{"compound": "Mo3CrGa2C2", "space_group": "P3m1", "method": "r2SCAN", "density of states at the Fermi energy [per eV per atom]": 0.40}
{"compound": "Y2GaSe", "space_group": "Cmcm", "method": "r2SCAN", "modulus of rigidity (G) [GPa]": 51.0, "elastic modulus (E) [GPa]": 126, "Poisson's coefficient ν": 0.23, "crystal density [g/cm³]": 5.68, "B [GPa]": 78.1, "universal anisotropy factor AU": 0.68}
{"compound": "Hf₂ZrN₄ (hafnium zirconium nitride)", "space_group": "Cmcm", "method": "r2SCAN", "crystal density [g/cm³]": 9.99, "formation energy ΔEcp relative to the most competing phases [meV per atom]": -5, "crystal binding energy relative to isolated atoms [eV/atom]": 7.22}
{"compound": "F₆GaGeTl", "space_group": "C2", "method": "r2SCAN", "⟨V_Bader⟩(Tl) [Å^3]": 33.0, "⟨V_Bader⟩(Ga) [Å^3]": 6.7, "⟨V_Bader⟩(Ge) [Å^3]": 19.0, "⟨V_Bader⟩(F) [Å^3]": 15.9}
{"compound": "Na₄AgCl₅ (sodium silver chloride)", "space_group": "Immm", "method": "r2SCAN shifted to the HSE06 gap", "n(0)": 1.67, "high-frequency dielectric constant ε∞": 2.78, "refractive index at a wavelength of 589 nm": 1.69, "long-wavelength Δn": 0.016, "birefringence at a wavelength of 589 nm": 0.020, "Abbe number": 42}
{"compound": "BiRe2O6", "space_group": "C2/c", "system": "electrons", "method": "r2SCAN + SOC", "remark": "The undoped crystal's own electrons and holes change the coefficient by 10 μV/K or more up to 10²¹ per cm³ at 300 K, up to 10²¹ at 600 K and up to 10²¹ at 900 K, and the second set's often at heavier doping and lower temperature too. Those values hang on the overlap, and on giving electrons and holes the same relaxation time. r2SCAN can close a real gap. HSE06 gives these bands no gap", "thermopower S with 1e+18 carriers/cm³ at 900 K [uV/K]": -11, "thermopower S with 1e+19 carriers/cm³ at 900 K [uV/K]": -11, "thermopower S with 1e+20 carriers/cm³ at 900 K [uV/K]": -10, "thermopower S with 1e+21 carriers/cm³ at 900 K [uV/K]": -2}
{"compound": "Ba2YCu5S6", "space_group": "C2/m", "method": "r2SCAN + SOC", "remark": "The undoped crystal's own electrons and holes change the coefficient by 10 μV/K or more up to 10¹⁸ per cm³ at 900 K, and the second set's often at heavier doping and lower temperature too. Those values hang on the gap, and on giving electrons and holes the same relaxation time. r2SCAN usually makes a gap too narrow. HSE06 gives these bands a gap of 1.83 eV", "largest principal value of the undoped σ/τ tensor at 600 K [×10¹⁸ per Ω m s]": 0.00035, "largest principal value of the undoped σ/τ tensor at 900 K [×10¹⁸ per Ω m s]": 0.021, "electrical conductivity divided by relaxation time (undoped, second-best conducting axis, 600 K) [×10¹⁸ per Ω m s]": 0.00012, "electrical conductivity divided by relaxation time (undoped, second-best conducting axis, 900 K) [×10¹⁸ per Ω m s]": 0.0076, "undoped electrical conductivity normalised by relaxation time τ (third principal axis, 600 K) [×10¹⁸ per Ω m s]": 4.4e-05, "undoped electrical conductivity normalised by relaxation time τ (third principal axis, 900 K) [×10¹⁸ per Ω m s]": 0.0024}
{"compound": "AgInO₈Se₂", "space_group": "C2/m", "system": "at T = 300 K", "method": "r2SCAN", "cubic anharmonic force as a percentage of the harmonic force at classical thermal displacements": 16, "four-phonon share of heat-carrying phonon scattering in per cent": 29, "wave-like tunneling share of κL in percent": 27}
{"compound": "CuLaOTe", "space_group": "P4/nmm", "method": "HSE06", "theoretical E_gap [eV]": 2.25, "experiment": "band gap = 2.4 eV (powder, optical measurement)"}
{"compound": "amorphous SiAlOxNy (Si:Al = 58:42, O:N = 53:47)", "method": "r2SCAN+rVV10", "remark": "a learned potential made the glass", "Cahill-Pohl minimum thermal conductivity at 300 K [W/(m·K)]": 1.5, "Cahill-Pohl lower limit to the thermal conductivity at high T [W/(m·K)]": 2.0, "speed of sound (longitudinal) [km s⁻¹]": 8.67, "transverse sound velocity vt [km s⁻¹]": 4.88}
{"compound": "Cmcm titanium disilicide (010)/Fd-3m LaNi₂(100)", "method": "r2SCAN+rVV10", "work of separation W_sep [J/m^2]": 3.99, "shortest distance across the interface [Å]": 2.21, "CPD [eV]": 1.81}
{"compound": "Br₂Cs₇H₂Sb", "space_group": "Imm2", "method": "HSE06", "theoretical minimum direct band gap [eV]": 1.57, "theoretical Eg (with SOC) [eV]": 1.30, "theoretical Eg^dir (with SOC) [eV]": 1.45}
{"compound": "Ca₆NP₃", "space_group": "R-3", "method": "r2SCAN+rVV10", "specific isochoric heat capacity cv at T = 298 K [J g⁻¹ K⁻¹]": 0.651}
{"compound": "CaSn2S4", "space_group": "Ama2", "method": "r2SCAN+rVV10", "enthalpy of formation [eV/atom]": -1.00}
{"compound": "Pb₂ZrTiO₆ (lead zirconium titanium oxide)", "space_group": "P4mm", "method": "r2SCAN", "energy above hull (E_hull) [meV per atom]": 21, "crystal binding energy relative to isolated atoms [eV/atom]": 5.93, "crystal density [g/cm³]": 7.82, "formation energy with SOC [eV/atom]": -2.559}
{"compound": "CdMg₂Sb₆Sr₃Zn₃", "space_group": "P2/m", "method": "r2SCAN", "theoretical E_gap [eV]": 0.60}
{"compound": "Zr₂Mn₂C₃ (zirconium manganese carbide)", "space_group": "C2/m", "method": "r2SCAN", "average QTAIM charge of Zr [e]": 1.87, "average QTAIM charge of Mn [e]": 0.80, "average QTAIM charge of C [e]": -1.78}
{"compound": "PrAgPb", "space_group": "P63mc", "method": "r2SCAN", "imaginary part of the interband dielectric function at 3 eV": 17, "imaginary part of the interband dielectric function at 5 eV": 6.3}
{"compound": "Ti2CrNiRh2Al2", "space_group": "P-4m2", "method": "r2SCAN", "remark": "metallic, and in good metals electrons carry most of the heat", "B/G": 2.15, "speed of sound (longitudinal) [km s⁻¹]": 6.29, "transverse wave speed cT [km s⁻¹]": 3.37, "mean sound velocity vm [km s⁻¹]": 3.76, "Debye temp. [K]": 469, "minimum phonon thermal conductivity [W/(m·K)]": 1.3}
{"compound": "CsCl-type RhIn", "space_group": "Pm-3m", "system": "+0.5% uniaxial strain along [111]", "method": "r2SCAN+rVV10", "DOS near EF (about ±0.2 eV) [states/eV per atom]": 0.581, "mean carrier speed at the Fermi energy [10⁵ m/s]": 3.904, "strain-induced change in total energy [meV per atom]": 0.266, "σ (uniaxial, tension positive) [GPa]": 1.066}
{"compound": "RbCoSe₂ (rubidium cobalt selenide)", "space_group": "I-4m2", "method": "PBEsol", "lowest optical phonon frequency at Γ (imaginary shown as negative) [1/cm]": 83.57}
{"compound": "HLiO₃PTl", "space_group": "C2", "method": "r2SCAN+rVV10 and r2SCAN", "longitudinal piezoelectric e constant maximised over direction [C/m²]": 0.21, "largest longitudinal piezoelectric charge coefficient [pC/N]": 5.5, "highest shear-mode piezoelectric charge coefficient [pC/N]": 11.3, "magnitude of dh [pC/N]": 0.6, "piezoelectric voltage constant g33 maximized over crystal orientation [mV m/N]": 55.1, "max. thickness-mode k² [%]": 0.8}
{"compound": "COTi₂", "space_group": "I4₁/amd", "method": "SevenNet-0 (machine-learned potential)", "lowest optical phonon frequency at Γ (imaginary shown as negative) [1/cm]": 135.5}
{"compound": "As₃Ga₅P₂", "space_group": "I-4m2", "method": "r2SCAN", "lowest optical phonon frequency at Γ (imaginary shown as negative) [1/cm]": 67.01, "average lattice thermal conductivity at 300 K [W/(m·K)]": 31.75, "lattice thermal conductivity κ⊥ (normal to c) at 300 K [W/(m·K)]": 36.70, "isotopically pure lattice thermal conductivity κ_pure at 300 K, averaged over x, y and z [W/(m·K)]": 32.53}